Calculated properties

[r²SCAN+U] CaTi4O8 (#12): K/μ = 1.58, longitudinal acoustic velocity = 7.05 km/s, sound velocity vT (shear mode) = 4.13 km/s, average sound speed v_avg = 4.58 km/s, θD = 576 K, minimum lattice thermal conductivity = 1.5 W/m-K
[r²SCAN+rVV10 with HSE06 band edges] ordered Ga0.75Al0.25Sb (#215), point defect Mg(Ga), in the growth that favours it most: defect formation energy of the 0 charge state for EF at the valence band edge = 0.81 eV, defect formation energy of the -1 charge state for EF at the valence band edge = 0.83 eV
[r²SCAN] MnPS (#14): ⟨q_Bader⟩(Mn) = 0.96 e, ⟨q_Bader⟩(P) = -0.20 e, ⟨q_Bader⟩(S) = -0.76 e
[r²SCAN + spin-orbit coupling] Fe3Pd12Ga (#123): MAE density = -0.12 MJ/m³, spin magnetization = 0.68 T
[r²SCAN] lanthanum gallate (#127): net magnetic moment μ = 0.0 μ_B/atom
[r²SCAN+rVV10] In2Sn5Bi2 (C2/m): volumetric mass density = 8.18 g/cm³, energy above the convex hull of competing phases = 162 meV per atom, atomization energy per atom = 2.94 eV per atom, total density of states (TDOS) at EF = 0.46 per eV per atom
[r²SCAN+rVV10] FrCuS3 (C2/c): electron mass 11° off the [10−1] direction = 0.60 m₀, effective mass of electrons along the crystallographic b axis = 0.74 m₀, electron mass 17° off the [101] direction = 3.7 m₀
[r²SCAN] Al2GeS (#122) (remark: signs depend on the cell's orientation): r63^ion = 0.15 pm/V, r41^ion = -0.10 pm/V
[r²SCAN+rVV10] SrCaMgBi2 (#36), at 300 K: lattice thermal conductivity (kL) = 1.6 W/m-K, phonon thermal conductivity of the isotopically pure crystal = 1.6 W/m-K, polycrystalline lattice thermal conductivity (100 nm grain size) = 1.1 W/m-K, lattice contribution to the thermal diffusivity = 1.3 mm²/s, ρc_v = 1.23 MJ/(m³ K), anharmonic phonon linewidth as a percentage of phonon frequency (weighted by heat capacity) = 2.0
[r²SCAN] Hf3Pt4Si4 (#71): imaginary part of the interband dielectric function at 3 eV = 15, imaginary part of the interband dielectric function at 5 eV = 12
[r²SCAN] shandite-type Pd3Pb2Se2, (01-12) slab, outermost layer a half layer of PdPb2, subsurface Se: γ_surf = 0.7 J m-2
[PBEsol+D3(BJ)] Au2GeO3 (#11): calculated band-gap energy = 0.0 eV
[r²SCAN+U] In3MoO7 (P21): hole effective density of states (Nv) at 300 K = 7.1e+20 cm⁻³, energy separation to the next valence band of the same spin = 0.00 eV, energy spacing ΔE between the α- and β-spin valence-band tops = 0.97 eV
[r²SCAN] Cs2Si(OH)6 (#148): volume = 13 A^3/atom
[vdW-DF3-opt2] YNiC2 (#38): compressional wave velocity vp = 7.11 km/s, transverse sound velocity = 4.14 km/s, θD = 592 K; vs experimental value: YNiC2 (Cm): Debye temperature 582 K (calorimetric, relaxation calorimetry)
[r²SCAN] Mg2NbN3 (#131): volume = 16 A^3/atom
[r²SCAN+rVV10] K5HBr4 (#139): E_hull = 27 meV per atom, atomization energy per atom = 2.91 eV per atom, volumetric mass density = 2.57 g/cm³
[r²SCAN] A15 Mo3Al (Pm-3n): directionally averaged linear thermal expansion coefficient αL at 100 K = 3.0 ×10⁻⁶ K⁻¹, directionally averaged linear thermal expansion coefficient αL at 200 K = 5.3 ×10⁻⁶ K⁻¹, directionally averaged linear thermal expansion coefficient αL at 300 K = 6.0 ×10⁻⁶ K⁻¹, directionally averaged linear thermal expansion coefficient αL at 400 K = 6.3 ×10⁻⁶ K⁻¹, directionally averaged linear thermal expansion coefficient αL at 500 K = 6.5 ×10⁻⁶ K⁻¹, directionally averaged linear thermal expansion coefficient αL at 700 K = 6.7 ×10⁻⁶ K⁻¹; vs experimental value: linear thermal expansion coefficient 7.7 10⁻⁶/K
[r²SCAN+rVV10 and r²SCAN] Ga7Te10 (#155): Frohlich coupling strength for holes = 1.07, hole-polaron binding energy Eb = 22 meV, polaronic hole mass = 2.6 m₀, average LO phonon energy = 20 meV
[r²SCAN] BiNb3O9 (#11): effective mass of electrons along the crystallographic b axis = 0.62 m₀, effective mass mn* for electrons 21° away from the c axis = 1.9 m₀, me* at 21° from the (100) plane normal = 4.3 m₀
[r²SCAN] Tl2Cu3PdF12 (#5): Cu–F nearest-neighbor distance = 1.89 Å, Pd–F nearest-neighbor distance = 1.93 Å, Tl–F nearest-neighbor distance = 2.79 Å
[r²SCAN] Sc13Ni2 (#2): ΔEf = -0.1 eV per atom
[r²SCAN+rVV10] F-43m CuI(110) on I-42d CdSnP2(110): work per unit area to separate the interface into two free surfaces = 1.02 J m-2, shortest film–substrate distance = 2.18 Å, interfacial dipole = -0.116 eV
[r²SCAN] Y2Ni4Al5 (Fmmm): L* (CIELAB colour) = 75, CIELAB a* (+ red, − green) = 2, b* = 1, chroma C* = 2
[r²SCAN] FeCrGeSe4 (#91): ΔEf = -0.5 eV per atom
[r²SCAN] LaCuZn11 (C2/m): Bader volume averaged over La sites = 21.6 Å3, Bader volume averaged over Cu sites = 14.0 Å3, Bader volume averaged over Zn sites = 15.1 Å3
[r²SCAN] Sc2NiRu5B2 (P4/mbm): number of electrons in occupied 2p states per B atom = 2.4, centroid of the occupied B 2p PDOS (EF = 0) = -4.03 eV
[r²SCAN] CaCu3Pt4O12 (#204): energy separation to the next valence band of the same spin = 0.00 eV
[r²SCAN+rVV10] AuVTe4 (#14): V–Te nearest-neighbor distance = 2.72 Å, Au–Te nearest-neighbor distance = 2.88 Å
[r²SCAN+U] double perovskite CaFeTi2O6: hole effective density of states (Nv) at 300 K = 2.9e+20 cm⁻³, energy separation to the next valence band of the same spin = 0.00 eV, energy spacing ΔE between the α- and β-spin valence-band tops = 0.40 eV
[r²SCAN] Ca2Pd3As2 (#12): number of electrons in occupied 4d states per Pd atom = 9.4, centroid of the occupied Pd 4d PDOS (EF = 0) = -3.10 eV, number of electrons in occupied 4s states per As atom = 1.7, centroid of the occupied As 4s PDOS (EF = 0) = -11.50 eV, number of electrons in occupied 4p states per As atom = 4.0, centroid of the occupied As 4p PDOS (EF = 0) = -3.62 eV
[r²SCAN] Y2Zr3Zn2 (#160): D(EF) = 0.31 per eV per atom